YbAg in Pm-3m by DFT (r2SCAN) => shear modulus 22.7 GPa, Young's modulus 59.7 GPa, Poisson ratio 0.31, density 9.86 g/cm³, hydrostatic bulk modulus 53.4 GPa, universal anisotropy index 0.56 [measured: density 9.36 g/cm³ (high-temperature form, CsCl type, X-ray density, X-ray diffraction)]
Ba4RhO6 in R-3c by DFT (r2SCAN) => shear modulus 39.6 GPa, Young's modulus 103 GPa, Poisson ratio 0.30, density 6.51 g/cm³, hydrostatic bulk modulus 85.3 GPa, universal anisotropy index 0.14
hexagonal Co₆NiP₄ in P6̄m2 by DFT (r2SCAN) => shear modulus 96.3 GPa, Young's modulus 254 GPa, Poisson ratio 0.32, density 7.54 g/cm³, hydrostatic bulk modulus 231 GPa, universal anisotropy index 0.04
Tl2Ni(H2P2O7)2·2H2O in P-1 by r2SCAN+U+rVV10 => shear modulus 12.4 GPa, Young's modulus 32.1 GPa, Poisson ratio 0.29, density 4.06 g/cm³, hydrostatic bulk modulus 21.9 GPa, universal anisotropy index 4.6
Mg3Pd4Bi in R-3m by DFT (r2SCAN) => shear modulus 32 GPa, Young's modulus 86 GPa
tetragonal Al₃AuNi₄ in P4/mmm by DFT (r2SCAN) => shear modulus 63.0 GPa, Young's modulus 169 GPa, Poisson ratio 0.34, density 8.67 g/cm³, hydrostatic bulk modulus 180 GPa, universal anisotropy index 2.6
rhombohedral GeInPt in R3̄m by DFT (r2SCAN) => shear modulus 24.8 GPa, Young's modulus 69.4 GPa, Poisson ratio 0.40, density 10.6 g/cm³, hydrostatic bulk modulus 114 GPa, universal anisotropy index 0.04
orthorhombic Ga₃ScZn₂ in Cmmm by DFT (r2SCAN) => shear modulus 51.5 GPa, Young's modulus 129 GPa, Poisson ratio 0.25, density 6.55 g/cm³, hydrostatic bulk modulus 85.2 GPa, universal anisotropy index 0.04
rhombohedral ErMo₆S₈ in R3̄ by DFT (r2SCAN) => shear modulus 46.9 GPa, Young's modulus 121 GPa, Poisson ratio 0.29, density 6.13 g/cm³, hydrostatic bulk modulus 92.4 GPa, universal anisotropy index 1.5
Ti8N5 in R-3m by DFT (r2SCAN) => shear modulus 99 GPa, Young's modulus 258 GPa
orthorhombic As₂CaRh in Pnma by DFT (r2SCAN) => shear modulus 43 GPa, Young's modulus 107 GPa
Cu2NiO2 in C2/c by r2SCAN+U => shear modulus 23.2 GPa, Young's modulus 63.7 GPa, Poisson ratio 0.37, density 5.77 g/cm³, hydrostatic bulk modulus 58.7 GPa, universal anisotropy index 3.9
cubic Cs₂F₆LuRb in Fm3̄m by DFT (r2SCAN) => shear modulus 13.0 GPa, Young's modulus 34.4 GPa, Poisson ratio 0.33, density 4.84 g/cm³, hydrostatic bulk modulus 33.4 GPa, universal anisotropy index 3.5
tetragonal As₂AuIn₃Te₂ in P4̄m2 by DFT (r2SCAN) => shear modulus 21 GPa, Young's modulus 55 GPa
monoclinic C₆H₆CaCl₂N₂O in Pc by r2SCAN+rVV10 => shear modulus 6.1 GPa, Young's modulus 16.1 GPa, Poisson ratio 0.33, density 1.66 g/cm³, hydrostatic bulk modulus 14.4 GPa, universal anisotropy index 2.3
Mg2FeRuGe2 in Ibam by DFT (r2SCAN) => shear modulus 49.7 GPa, Young's modulus 127 GPa, Poisson ratio 0.28, density 5.82 g/cm³, hydrostatic bulk modulus 95.8 GPa, universal anisotropy index 0.23
tetragonal F₃KOTe in P4₂/n by DFT (r2SCAN) => shear modulus 12.8 GPa, Young's modulus 32.9 GPa, Poisson ratio 0.28, density 3.97 g/cm³, hydrostatic bulk modulus 25.3 GPa, universal anisotropy index 0.45
rhombohedral GaNiSr₂ in R3m by DFT (r2SCAN) => shear modulus 6 GPa, Young's modulus 17 GPa
spinel Lu₂MgS₄ by DFT (r2SCAN) => shear modulus 28.8 GPa, Young's modulus 76.1 GPa, Poisson ratio 0.32, density 5.08 g/cm³, hydrostatic bulk modulus 70.5 GPa, universal anisotropy index 0.48
hexagonal Al₂CoHf₃Zr₃ in P6̄2m by DFT (r2SCAN) => shear modulus 62.9 GPa, Young's modulus 160 GPa, Poisson ratio 0.27, density 8.57 g/cm³, hydrostatic bulk modulus 115 GPa, universal anisotropy index 0.01
orthorhombic scandium(III) selenide (Sc₂Se₃) in Immm by DFT (r2SCAN) => shear modulus 35.1 GPa, Young's modulus 86.0 GPa, Poisson ratio 0.22, density 4.43 g/cm³, hydrostatic bulk modulus 49.4 GPa, universal anisotropy index 0.74 [measured: Sc2Se3 (Sc2S3 type, orthorhombic, Fddd): density 4.55 g/cm³ (298 K)]
orthorhombic Ba₂Ga₄Rh₅ in Fmmm by DFT (r2SCAN) => shear modulus 40.0 GPa, Young's modulus 105 GPa, Poisson ratio 0.32, density 8.14 g/cm³, hydrostatic bulk modulus 94.7 GPa, universal anisotropy index 0.68
orthorhombic IrNiZr in Imma by DFT (r2SCAN) => shear modulus 97 GPa, Young's modulus 254 GPa
thortveitite-type yttrium disilicate by DFT (r2SCAN) => shear modulus 62 GPa, Young's modulus 164 GPa [measured: shear modulus 65 GPa, Young's modulus 188 GPa (beta (type C), ceramic, 300 K, nanoindentation)]